| compound | space group | system | theory | remark | result | observed |
|---|---|---|---|---|---|---|
| cubic CdS(110)/rhombohedral Ba3P2O8(01-15) | - | - | r2SCAN+rVV10 with HSE06 band edges | - | valence offset (film less substrate) 1.74 eV; conduction offset (film less substrate) -3.21 eV | - |
| parawollastonite (CaSiO3) | P21/c | interstitial O | hybrid DFT (HSE06) | - | transition level above valence band (+2/+1) 0.55 eV; transition level below conduction band (+2/+1) 6.16 eV; transition level above valence band (+1/0) 1.25 eV; transition level below conduction band (+1/0) 5.46 eV; transition level above valence band (0/-1) 3.35 eV; transition level below conduction band (0/-1) 3.36 eV | - |
| Cl2O6S2Zn | P-3 | - | hybrid DFT (HSE06) | - | calculated band gap 6.14 eV | - |
| MgPd2Sb2Ti | I-42d | - | r2SCAN shifted to the HSE06 gap | - | refractive index at long wavelengths 4.49; electronic permittivity 20.2; refractive index at 589 nm 4.35; birefringence at long wavelengths 0.026; birefringence at 589 nm 0.594; onset of direct absorption at 1 per μm 1.02 eV | - |
| AsAuBi | P3m1 | - | DFT (r2SCAN) | - | density 11.29 g/cm³; mean distance to the nearest neighbour 2.723 Å; lattice constant a 4.093 Å; lattice constant c 4.875 Å; mean distance from the Bi site to its 6 nearest neighbours 3.005 Å | - |
| Ge2Pt3 | Cmcm | - | DFT (r2SCAN) | - | states at Fermi level with spin-orbit coupling 0.37 per eV per atom | - |
| Mg2Ir5SiB2 | P4/mbm | - | DFT (r2SCAN) | - | shear modulus 126 GPa; Young's modulus 326 GPa; Poisson ratio 0.29; density 14 g/cm³; hydrostatic bulk modulus 258 GPa; universal anisotropy index 0.22 | - |
| CsO8Ru2Tl | C2/m | - | DFT (r2SCAN) | - | largest spin moment within a sphere 0.38 μB | - |
| rock-salt YS | Fm-3m | - | rVV10 | - | elastic constant C11 228 GPa | C11 = 250 GPa |
| MnSn2(110) surface | I4/mcm | - | DFT (r2SCAN) | - | surface energy 0.68 J/m2 | - |
| Ag3Mg4Ru | P4/mmm | - | PBEsol+SOC | doubtful: it includes the strain energy of another functional's geometry | formation energy -0.11 eV/atom | - |
| BrCl2Tl | Cm | - | HSE06+BSE | - | binding energy of the lowest direct exciton 0.847 eV; energy of the lowest bright exciton 2.250 eV | - |
| Nb2Mn21C6 | Fm-3m | - | DFT (r2SCAN) | - | site moments (Nb) -0.41 μB | - |
| La2Ir2Al | C2/c | - | DFT (r2SCAN) | - | elastic constant (C46) 2.5 GPa | - |
| ordered Ta0.5Nb1.5Se | C2/m | - | DFT (r2SCAN) | - | plasma frequency 2.45 eV; rms Fermi velocity 2.99 ×10⁵ m/s; resistivity times mean free path 26.6 ×10⁻¹⁶ Ω m²; lowest plasma frequency 2.12 eV; highest plasma frequency 2.82 eV; resistivity times mean free path along best axis 21.2 ×10⁻¹⁶ Ω m² | - |
| chalcopyrite BeGeP2 | - | - | r2SCAN+rVV10 | - | formation energy -0.34 eV/atom | - |